First-principles data

NPtSr₂Zn (P2₁/m, monoclinic) | r2SCAN | E_above_hull: 74 meV/atom | cohesive energy per atom: 3.81 eV per atom | DOS at the Fermi level: 0.36 per eV per atom | bare electronic specific heat coefficient γ: 4.30 mJ/(mol K²) | ρ_calc: 6.73 g cm⁻³ | heat of formation with spin-orbit effects included: -0.681 eV per atom
RhSi₃Tb₂ (P6₃/mmc, hexagonal) | r2SCAN | E_above_hull: 0.0 meV/atom | DOS at the Fermi level: 0.25 per eV per atom | bare electronic specific heat coefficient γ: 3.60 mJ/(mol K²) | ρ_calc: 7.32 g cm⁻³
Rb3Cu2HgCl9 (P-3m1) | r2SCAN+U+rVV10 | E_above_hull: 39 meV/atom | DOS at the Fermi level: 0.14 per eV per atom | bare electronic specific heat coefficient γ: 4.8 mJ/(mol K²) | ρ_calc: 4.10 g cm⁻³ | heat of formation with spin-orbit effects included: -1.352 eV per atom
In₂Se₆Ta₃ (R32, rhombohedral) | r2SCAN | E_above_hull: 3 meV/atom | cohesive energy per atom: 4.79 eV per atom | DOS at the Fermi level: 0.29 per eV per atom | bare electronic specific heat coefficient γ: 7.6 mJ/(mol K²) | ρ_calc: 7.64 g cm⁻³ | heat of formation with spin-orbit effects included: -0.796 eV per atom
AlAu₄Y₂ (R3̄m, rhombohedral) | r2SCAN | E_above_hull: 76 meV/atom | cohesive energy per atom: 4.44 eV per atom | DOS at the Fermi level: 0.44 per eV per atom | bare electronic specific heat coefficient γ: 7.35 mJ/(mol K²) | ρ_calc: 11.11 g cm⁻³ | heat of formation with spin-orbit effects included: -0.823 eV per atom
Zr2TaAl (P4/mmm) | r2SCAN | E_above_hull: 125 meV/atom | cohesive energy per atom: 5.91 eV per atom | DOS at the Fermi level: 1.01 per eV per atom | bare electronic specific heat coefficient γ: 9.56 mJ/(mol K²) | ρ_calc: 8.12 g cm⁻³ | heat of formation with spin-orbit effects included: -0.180 eV per atom
In₃La₅S (P1̄, triclinic) | r2SCAN | E_above_hull: 14 meV/atom | cohesive energy per atom: 4.30 eV per atom | DOS at the Fermi level: 0.83 per eV per atom | bare electronic specific heat coefficient γ: 17.64 mJ/(mol K²) | ρ_calc: 6.32 g cm⁻³
Ni₉SnTi₂ (P4/mmm, tetragonal) | r2SCAN | E_above_hull: 4 meV/atom | cohesive energy per atom: 4.89 eV per atom | DOS at the Fermi level: 0.16 per eV per atom | bare electronic specific heat coefficient γ: 4.6 mJ/(mol K²) | ρ_calc: 8.74 g cm⁻³ | heat of formation with spin-orbit effects included: -0.351 eV per atom
Nb4V2Ge3C3 (C2/c) | r2SCAN | E_above_hull: 20 meV/atom | cohesive energy per atom: 6.36 eV per atom | DOS at the Fermi level: 0.44 per eV per atom | bare electronic specific heat coefficient γ: 12.5 mJ/(mol K²) | ρ_calc: 7.47 g cm⁻³
Ga₂PdY (Cmcm, orthorhombic) | r2SCAN | E_above_hull: 0.0 meV/atom | cohesive energy per atom: 4.33 eV per atom | DOS at the Fermi level: 0.38 per eV per atom | bare electronic specific heat coefficient γ: 3.56 mJ/(mol K²) | ρ_calc: 7.58 g cm⁻³
BMoNi (P2₁/m, monoclinic) | r2SCAN | E_above_hull: 54 meV/atom | cohesive energy per atom: 5.86 eV per atom | DOS at the Fermi level: 0.61 per eV per atom | bare electronic specific heat coefficient γ: 4.35 mJ/(mol K²) | ρ_calc: 8.95 g cm⁻³
SmAgAs2 (P4/nmm) | r2SCAN | E_above_hull: 14 meV/atom | DOS at the Fermi level: 0.20 per eV per atom | bare electronic specific heat coefficient γ: 1.88 mJ/(mol K²) | ρ_calc: 8.01 g cm⁻³
Au₃RhZr₂ (P4mm, tetragonal) | r2SCAN | E_above_hull: 0.0 meV/atom | cohesive energy per atom: 5.23 eV per atom | DOS at the Fermi level: 0.52 per eV per atom | bare electronic specific heat coefficient γ: 7.38 mJ/(mol K²) | ρ_calc: 13.37 g cm⁻³ | heat of formation with spin-orbit effects included: -0.736 eV per atom
SmCuSb2 (P4/nmm) | r2SCAN (remark: 4f levels left out) | E_above_hull: 0.0 meV/atom | DOS at the Fermi level: 0.29 per eV per atom | bare electronic specific heat coefficient γ: 2.76 mJ/(mol K²) | ρ_calc: 8.08 g cm⁻³ | heat of formation with spin-orbit effects included: -0.756 eV per atom
Yb2Pb (P63/mmc) | r2SCAN | E_above_hull: 0.0 meV/atom | cohesive energy per atom: 2.93 eV per atom | DOS at the Fermi level: 0.58 per eV per atom | bare electronic specific heat coefficient γ: 4.08 mJ/(mol K²) | ρ_calc: 10.53 g cm⁻³ | heat of formation with spin-orbit effects included: -0.637 eV per atom [observed: Yb2Pb (Pnma): formation enthalpy = -174.6 kJ/mol (298 K, Knudsen effusion mass spectrometry)]
La₂PdPt₄Sn₃ (P4̄m2, tetragonal) | r2SCAN | E_above_hull: 68 meV/atom | cohesive energy per atom: 5.35 eV per atom | DOS at the Fermi level: 0.60 per eV per atom | bare electronic specific heat coefficient γ: 14.2 mJ/(mol K²) | ρ_calc: 11.48 g cm⁻³ | heat of formation with spin-orbit effects included: -0.873 eV per atom